Crystal & Space group & System & Method & Remark & Result & experiment \\
\hline
Hf$_3$CoNi$_2$Si$_3$ & P3m1, #156 & under uniaxial strain of +1.5% in the [0001] direction & PBEsol & - & density of states within about 0.2 eV of the Fermi level 0.627 states/eV per atom; energy relative to the unstrained cell 1.472 meV/atom; uniaxial stress, positive in tension 2.066 GPa & - \\
FeC$_6$O$_4$Cl$_2$·3H$_2$O & C2/c, #15 & - & r²SCAN+U+rVV10 & - & volume 10.5 Å³ per atom & volume 11.12 Å³/atom (293 K, diffraction) \\
TiNb5C5 & Cm & - & r2SCAN & - & shear modulus 172 GPa; Young's modulus 419 GPa & - \\
LaPaS3 & Pnma & - & r2SCAN & - & plasma frequency 0.48 eV; rms Fermi velocity 1.44 ×10⁵ m/s; resistivity times mean free path 473 ×10⁻¹⁶ Ω m²; lowest plasma frequency 0.36 eV; highest plasma frequency 0.62 eV; resistivity times mean free path along best axis 362 ×10⁻¹⁶ Ω m² & - \\
TiAu & P4/mmm, #123 & - & r2SCAN & - & largest spin moment within a sphere 0.80 μB & TiAu (orthorhombic Pmma): ordered moment 0.15 μB (for Ti, neutron diffraction) \\
Sr$_2$AuZn$_4$Ga$_3$ & P$\bar{4}$m2, #115 & - & r2SCAN & metallic, and in good metals electrons carry most of the heat & bulk over shear modulus 2.41; longitudinal sound speed 3.74 km/s; transverse sound speed 1.93 km/s; mean sound speed 2.17 km/s; Debye temperature 236 K; minimum lattice thermal conductivity 0.57 W/(m K) & - \\
Ag$_2$ZnSiS$_4$ & Pmn2$_1$, #31 & - & PBEsol & - & hole mass (harmonic mean over directions) 1.075 m_e & - \\
Fr$_2$CrF$_5$ & P4/mmm, #123 & - & r²SCAN + SOC & - & orbital moments (spins along c, Cr) -0.024 μB; orbital moments (spins along a, Cr) -0.028 μB & - \\
Al$_2$B$_2$P$_3$Sb(11$\bar{2}$0) slab & R3m, #160 & 3.7 Å thick film & HLE17 & - & surface electron affinity 5.13 eV & - \\
MgAg$_8$In$_2$(001) slab & C2/m, #12 & 12.6 Å thick film & MS-PBEl & - & computed band gap 0.00 eV & - \\
C$_{16}$H$_{16}$ClNO$_2$ & P$\bar{1}$, #2 & - & r²SCAN+rVV10 & - & nearest neighbours (H–O) 1.03 Å; nearest neighbours (C–H) 1.08 Å; nearest neighbours (C–N) 1.28 Å; nearest neighbours (C–O) 1.34 Å; nearest neighbours (C–C) 1.38 Å; nearest neighbours (C–Cl) 1.74 Å & - \\
MgSc$_2$Zr$_3$N$_6$ & C2/m, #12 & - & r2SCAN & - & wavelength (dip in reflectance) 580 nm; reflectance (dip in reflectance) 3 % & - \\
Pt$_9$Al$_2$Sn & P$\bar{3}$m1, #164 & - & r2SCAN & without LO-TO splitting & top optical phonon 235 cm⁻¹ & - \\
Tl$_4$V$_2$O$_7$ (thallium pyrovanadate) & P$\bar{3}$m1, #164 & p-type carriers & r²SCAN + SOC & - & Seebeck coefficient at 600 K (doping 1e+18 per cm³) 570 μV/K; Seebeck coefficient at 600 K (doping 1e+19 per cm³) 375 μV/K; Seebeck coefficient at 600 K (doping 1e+20 per cm³) 203 μV/K; Seebeck coefficient at 600 K (doping 1e+21 per cm³) 110 μV/K & - \\
La$_3$Ga$_5$HfO$_{14}$ & P321, #150 & 300 K & r2SCAN & - & frequency below which heat is carried (50%) 57 cm-1; frequency below which heat is carried (90%) 269 cm-1 & - \\
BaCu & R$\bar{3}$m, #166 & - & r²SCAN+rVV10 & - & energy of formation -0.02 eV per atom & - \\
In2TiO3 & Pnma & - & r²SCAN+U & - & shear modulus 18.2 GPa; Young's modulus 46.6 GPa; Poisson ratio 0.28; density 5.04 g/cm³; hydrostatic bulk modulus 34.0 GPa; universal anisotropy index 0.14 & - \\
La2O & P4/mmm & - & r2SCAN & metallic, and in good metals electrons carry most of the heat & electronic thermal conductivity by Wiedemann Franz at 300 K 13 W/(m K); bulk over shear modulus 2.54; longitudinal sound speed 4.00 km/s; transverse sound speed 2.03 km/s; mean sound speed 2.28 km/s; Debye temperature 238 K; minimum lattice thermal conductivity 0.55 W/(m K) & - \\
Ti$_3$Ta$_3$Ge$_4$ & Amm2, #38 & - & r2SCAN & - & resistivity times mean free path along worst axis 29.0 ×10⁻¹⁶ Ω m² & - \\
amorphous SrO on GaN & - & - & r²SCAN with hybrid band edges & a learned potential made the glass; this method failed a lab check: barrier for electrons & electron barrier 0.857 eV & - \\
SrPt$_2$Ga$_2$ & I4/mmm, #139 & - & r2SCAN & - & mean Bader charge (Sr) 1.44 e; mean Bader charge (Pt) -1.28 e; mean Bader charge (Ga) 0.56 e & - \\
LaHfIr$_2$Zn & I$\bar{4}$m2, #119 & - & r2SCAN & - & states at the Fermi level 0.49 per eV per atom & - \\
Ba$_3$CaIr$_2$O$_9$ & P$\bar{3}$m1, #164 & iridium-193 Mössbauer spectra & r2SCAN & - & isomer shift against Ir metal (Ir) -0.18 mm/s & - \\
HfZr$_2$Au & P4/mmm, #123 & - & HSE06 & - & energy of formation -0.31 eV per atom & - \\
Pd3Au3Zn2 & P-62m & - & r2SCAN & - & mean Bader basin volume (Pd) 15.9 Å³; mean Bader basin volume (Au) 18.5 Å³; mean Bader basin volume (Zn) 10.9 Å³ & - \\
Ca$_3$Pt$_9$B$_2$As & P$\bar{3}$m1, #164 & - & r2SCAN & - & plasma frequency 3.50 eV; rms Fermi velocity 5.62 ×10⁵ m/s; resistivity times mean free path 24.1 ×10⁻¹⁶ Ω m²; lowest plasma frequency 3.42 eV; highest plasma frequency 3.54 eV; resistivity times mean free path along best axis 23.5 ×10⁻¹⁶ Ω m² & - \\
Ti$_8$MoBi$_2$ & C2/m, #12 & - & r2SCAN & - & electrons per atom (filled shells, Ti 3d) 3.0; band centre from the Fermi level (filled shells, Ti 3d) -1.39 eV; electrons per atom (filled shells, Mo 4d) 5.5; band centre from the Fermi level (filled shells, Mo 4d) -2.14 eV; electrons per atom (filled shells, Bi 6s) 1.6; band centre from the Fermi level (filled shells, Bi 6s) -12.02 eV & - \\
ZnW$_2$O$_5$ & P2$_1$, #4 & - & r2SCAN & - & energy of formation -1.95 eV per atom & - \\
NH$_4$Cl (ammonium chloride) & P$\bar{4}$3m, #215 & - & vdW-DF3-opt2 & - & isotropic shear modulus 15.6 GPa; isotropic Young's modulus 39.5 GPa; isotropic Poisson's ratio 0.266; elastic constant C11 48.6 GPa; elastic constant C12 17.9 GPa; elastic constant C13 17.9 GPa & - \\
Ti$_3$Au$_4$Al & I4/mmm, #139 & - & r2SCAN & - & width of hyperbolic range 0.00 eV; mean interband ε2 from 800 to 2500 nm 32 & - \\
AgCuAl$_2$O$_4$ & P$\bar{6}$m2, #187 & erbium at the silver position & r²SCAN with HSE06 band edges & further charges may be stable & emission width at 300 K (electron capture at charge +2) 0.38 eV & - \\
PdRhF$_6$ & P2$_1$/c, #14 & - & r2SCAN & - & field gradient Vzz (Rh) -6.94 ×10²¹ V/m²; field gradient's asymmetry (Rh) 0.57 & - \\